Simulation summary

formula	space group	system	functional	remark	result	measured
BaNi$_2$P$_2$	I4/mmm, No. 139	under biaxial strain of +3.6% in the (001) plane	vdW-DF	-	frequency of the lowest Γ-point optical mode (negative values denote imaginary frequencies) 90.69 1/cm	-
AgInSiS4	I-4	-	r²SCAN	-	volume per atom 24.2 Å³ per atom	-
NiTaO4	I-4m2	-	HISS	doubtful: a missing or small moment may come from starting with too little spin, or none	calculated energy gap 0.00 eV	-
LaNbRh2Bi2	Pmn21	-	HSE	-	calculated energy gap 1.04 eV	-
Al$_{25.8}$Si$_{13.7}$B$_{3.4}$O$_{28.5}$N$_{28.5}$ glass	-	-	r2SCAN+rVV10	a learned potential made the glass	v$_L$ 8.73 km/s; transverse elastic wave velocity 4.95 km/s	-
NiPt8	I4/mmm	(301) surface, ending in NiPt8 over NiPt8	r²SCAN	-	magnetic moment within the atomic spheres of the uppermost Ni atoms 1.27 μB	-
CaGa$_2$MgZn$_2$	P-3m1, No. 164	-	r²SCAN	metallic, and in good metals electrons carry most of the heat	ratio of bulk to shear moduli (K/G) 1.50; compressional wave velocity 4.80 km/s; sound velocity v$_T$ (shear mode) 2.85 km/s; average acoustic velocity 3.16 km/s; θ$_D$ 351 K; minimum lattice thermal conductivity 0.81 W/mK	-
Ag3Au3Ge10P12	C2	-	r2SCAN+rVV10	-	phononic thermal conductivity κ$_{ph}$ parallel to the crystallographic a axis at 300 K from the BTE at the r2SCAN level 0.52 W/mK; lattice thermal conductivity along the b axis at 300 K (BTE, r2SCAN) 0.58 W/mK; c-axis κ$_{lat}$ at 300 K from first-principles Boltzmann transport (r²SCAN) 0.51 W/mK; κ-weighted median phonon MFP (r2SCAN, BTE, 300 K) 1.2 nm; directionally averaged lattice thermal conductivity κ$_l$ at 300 K for a monoisotopic composition (Peierls–Boltzmann equation, r2SCAN) 0.54 W/mK; four-phonon scattering fraction for heat-carrying modes at 300 K from the Boltzmann transport equation with r2SCAN 24.8 %	-
Fe$_3$Ni$_2$Rh$_2$	C2/m, No. 12	-	r²SCAN	-	E$_{form}$ -0.07 eV atom⁻¹	-
CaCu2In9	I41/amd	-	r²SCAN	-	V$_{zz}$ at the Ca nucleus 0.26 ×10²¹ V/m²; η of the EFG at Ca 0.00; abs(C$_Q$) for Ca 0.255 MHz; highest pure quadrupole resonance frequency of calcium 0.055 MHz; V$_{zz}$ at the Cu nucleus -2.21 ×10²¹ V/m²; η of the EFG at Cu 0.85	-
AlO$_8$Te$_2$V	P2$_1$/c, No. 14	-	optB86b-vdW	-	E$_{form}$ -1.96 eV atom⁻¹	-
Ca$_2$Pd$_3$Sc	-	(101) thin film, approximately 10 Å thick, indexed in the ordered unit cell, with Li on the outermost Ca sites	GGA-PBEsol	-	average nearest-neighbor distance ⟨d$_{NN}$⟩ 2.709 Å; vertical distance between the top and bottom atoms 8.194 Å; first-neighbor distance from a substitutional site to the film's host atoms 2.614 Å	-
SnBiP	C2/m	-	r2SCAN+rVV10	-	volume per atom 26.9 Å³ per atom	-
double perovskite Ca$_2$FeO$_6$Re	-	-	r²SCAN	-	Fermi-level density of states g(E$_F$) in the presence of SOC 0.35 per eV per atom	-
film of CrN(100) on cubic CdS(100)	-	-	r2SCAN+rVV10	-	work of separation 0.983 J m⁻²; shortest nearest-neighbour distance across the interface 2.27 Å; dipole potential step across the interface -0.0535 eV	-
indium manganite (MnInO$_3$)	P-1, No. 2	-	r2SCAN+U	-	electron band mass 4.40 m_0	-
MgMn4S8	R-3m	-	r²SCAN	-	average Mg Bader charge 1.70 e; average Mn Bader charge 1.34 e; average S Bader charge -0.88 e	-
Ga$_4$N$_3$P	Cm, No. 8	-	GGA-PBEsol	-	volume per atom 13.3 Å³ per atom	-
EuSnF7	P21	at 300 K	r²SCAN	-	intragrain lattice thermal conductivity along a for a grain size of 100 nm 0.87 W/mK; κ$_L$ along b in a single 100 nm grain 1.0 W/mK; phonon thermal conductivity in the c direction inside one 100 nm grain 0.82 W/mK	-
AuBaGe$_2$	Cmcm, No. 63	-	r²SCAN	-	unscreened Drude plasma frequency ħω_p 3.13 eV; lowest bare plasma energy over all polarisations 1.02 eV; lowest plasmon energy ħω_pl 11.67 eV; solar-weighted absorptance of an optically thick sample 55 %; visible light transmittance of a 10 nm film 33 %; spectral width of the indefinite-permittivity range 0.45 eV	-
MnN$_2$S$_2$	P-1, No. 2	-	r2SCAN+rVV10	-	E$_{form}$ -0.48 eV atom⁻¹	-
ZrO$_2$/Hf$_3$Ag interface	-	-	r²SCAN	a learned potential made the glass	electrode work function (WF) after interface cleavage 3.63 eV; unrelaxed work of separation 4.03 J m⁻²	-
full-Heusler Pd$_2$ScSn	-	-	r²SCAN	-	phonon cutoff frequency 230 1/cm; average phonon frequency ⟨ω⟩ 123 1/cm; Debye temp. (from avg. phonon frequency) 236 K; max. phononic bandgap width 45 1/cm; E$_{ZPE}$ 22.9 meV atom⁻¹; heat capacity per unit mass at constant volume and 298 K 0.256 J/(g K)	Debye temperature 277 K (cubic L21 Heusler, ceramic, calorimetric, relaxation calorimetry)
rock-salt calcium polonide	-	-	r2SCAN+rVV10	-	net magnetic moment μ 0.00 Bohr magnetons per atom	-
AsBa$_4$BrS$_2$	P2/m, No. 10	-	r2SCAN+rVV10 shifted to the HSE06 gap	-	calculated onset energy in excess of the band gap E$_g$ 0.16 eV; optical absorption edge at 10 μm⁻¹ (direct transitions only) 2.36 eV; direct-transition absorption coefficient α(589 nm) 8.1 per μm; ideal solar cell efficiency for a 0.5 μm thick absorber with direct absorption only 26.4 %	-
NpO$_3$Tl	P4/mbm, No. 127	-	r2SCAN+U	-	net magnetic moment μ 0.00 Bohr magnetons per atom	-
In$_2$La$_3$Mg	P-3m1, No. 164	-	r²SCAN	-	superconducting gap Δ 0.047 meV; London penetration depth λ$_L$ 110 nm; superconducting coherence length 810 nm; phonon-enhanced Sommerfeld coefficient 16 mJ/(K² mol of formula units); total density of states at E$_F$ (spin up + spin down) 0.76 per eV per atom; Drude plasma frequency 2.1 eV	-
AgLiMgY	Pmm2, No. 25	4:4 superlattice	GGA-PBEsol	-	calculated energy gap 0.00 eV	-
GeSe(100) on a HfS$_2$(0001) substrate	-	-	r2SCAN+rVV10 with HSE06 band edges	-	VBO (GeSe relative to HfS$_2$) 1.28 eV; CBO (GeSe relative to HfS$_2$) 0.762 eV	-
Bi$_6$Se$_{10}$Sn	R-3m, No. 166	-	r2SCAN+rVV10	-	valence-band hole effective mass within the ab plane 1.0 m_0; hole effective mass along the c axis 2.4 m_0	-
Ge$_7$Si$_4$Sn	P1, No. 1	under biaxial strain of +1.6% in the (001) plane	GGA-PBEsol	-	volume per atom 23.2 Å³ per atom	-
CuMo$_6$Ti$_5$	Immm, No. 71	-	EAM (force field)	-	volume per atom 16.0 Å³ per atom	-